With PBEsol, we obtain for PuIr3B2 (P6/mmm) a D(E) averaged from about 0.2 eV below to about 0.2 eV above E_F of 1.077 states/eV per atom, a spin polarisation of the electronic states near the Fermi level of 87.98 % and a largest atomic spin magnetic moment of 4.801 Bohr magnetons.
With TM, we obtain for the LaTi2Rh2 (1 0 0) surface (I4/mmm) (4.3 Å slab) (remark: doubtful) a D(E) averaged from about 0.2 eV below to about 0.2 eV above E_F of 1.425 states/eV per atom.
With PBEsol, we obtain for NbMoIr2Co4 (Cmmm) a D(E) averaged from about 0.2 eV below to about 0.2 eV above E_F of 0.813 states/eV per atom, a spin polarisation of the electronic states near the Fermi level of 9.14 % and a largest atomic spin magnetic moment of 0.144 Bohr magnetons.
With vdW-DF-cx+SOC, we obtain for HgMnH6 (C2/m) a D(E) averaged from about 0.2 eV below to about 0.2 eV above E_F of 0.134 states/eV per atom, a largest atomic spin magnetic moment of 2.908 Bohr magnetons and a largest orbital moment magnitude on any atom of 0.006 Bohr magnetons.
With rVV10, we obtain for V2SSeTe2 (P3m1) a D(E) averaged from about 0.2 eV below to about 0.2 eV above E_F of 0.817 states/eV per atom, a spin polarisation of the electronic states near the Fermi level of 60.67 %, a Voigt–Reuss–Hill shear modulus of 15.29 GPa, a Young's modulus E in the Hill approximation of 39.79 GPa, an elastic stiffness c11 of 67.52 GPa and an elastic stiffness c12 of 30.40 GPa.
With HISS, we obtain for Mg2Cu3Sb (R-3m) a D(E) averaged from about 0.2 eV below to about 0.2 eV above E_F of 0.232 states/eV per atom.
With HSE06, we obtain for LiMoPO (Pmma) (biaxially strained by +1.2% in the (100) plane) a D(E) averaged from about 0.2 eV below to about 0.2 eV above E_F of 0.282 states/eV per atom.
Calculations on Sc2SnN (R-3m) with HSE06 yield a D(E) averaged from about 0.2 eV below to about 0.2 eV above E_F of 0.234 states/eV per atom and an average Fermi velocity of 6.681 10⁵ m/s.
With PBEsol, we obtain for Lu2CS (P6_3/mmc) a D(E) averaged from about 0.2 eV below to about 0.2 eV above E_F of 0.074 states/eV per atom, a Voigt–Reuss–Hill shear modulus of 91.02 GPa, a Young's modulus E in the Hill approximation of 217.6 GPa, an elastic stiffness c11 of 236.9 GPa, an elastic stiffness c12 of 60.92 GPa and an elastic stiffness c13 of 54.83 GPa.
Calculations on AuNi2InSn4 (P-3m1) (biaxially strained by +1% in the (11-20) plane) with HSE12 yield a D(E) averaged from about 0.2 eV below to about 0.2 eV above E_F of 0.340 states/eV per atom, a strain energy of 2.232 meV per atom and an avg. in-plane stress (+ = tension) of 1.613 GPa.
Calculations on NbSe2 (P63/mmc) with r2SCAN yield a D(E) averaged from about 0.2 eV below to about 0.2 eV above E_F of 0.643 states/eV per atom, an orientationally averaged unscreened plasma frequency of 3.716 eV, a ħω_p,ab of 4.414 eV, a c-axis unscreened plasma energy of 1.564 eV, a bulk resistivity × MFP, directional mean of 16.92 10⁻¹⁶ Ω m² and a ρλ perpendicular to the c-axis of 12.59 10⁻¹⁶ Ω m². In the lab, NbSe2 (P63/mmc) shows a plasma energy of 2.71 eV (in the basal plane, conductivity sum rule to 8), a plasma energy of 2.71 eV (in the basal plane, from the integrated optical conductivity, on a single crystal) and a plasma energy of 1.21 eV (along c, conductivity sum rule to 8).
Calculations on NbRuRhAl (I-4m2) with HSE06 yield a D(E) averaged from about 0.2 eV below to about 0.2 eV above E_F of 0.250 states/eV per atom, an average Fermi velocity of 6.954 10⁵ m/s, a Voigt–Reuss–Hill shear modulus of 111.3 GPa, a Young's modulus E in the Hill approximation of 289.9 GPa, an elastic stiffness c11 of 354.2 GPa and an elastic stiffness c12 of 192.3 GPa.